{"compound": "ZrCl2", "space_group": "P3m1", "experiment": "ZrCl2 (phase not stated): formation enthalpy -502 kJ/mol, or -1.734 eV/atom (298.15 K)", "method": "r²SCAN+D4", "formation energy per atom [eV per atom]": -1.9}
{"compound": "rhombohedral CaGeO3", "space_group": "R-3c, #167", "experiment": "CaGeO3 (P-1): formation enthalpy -1280 kJ/mol (298 K, thermochemical tables)", "method": "r2SCAN", "formation energy per atom [eV per atom]": -2.5}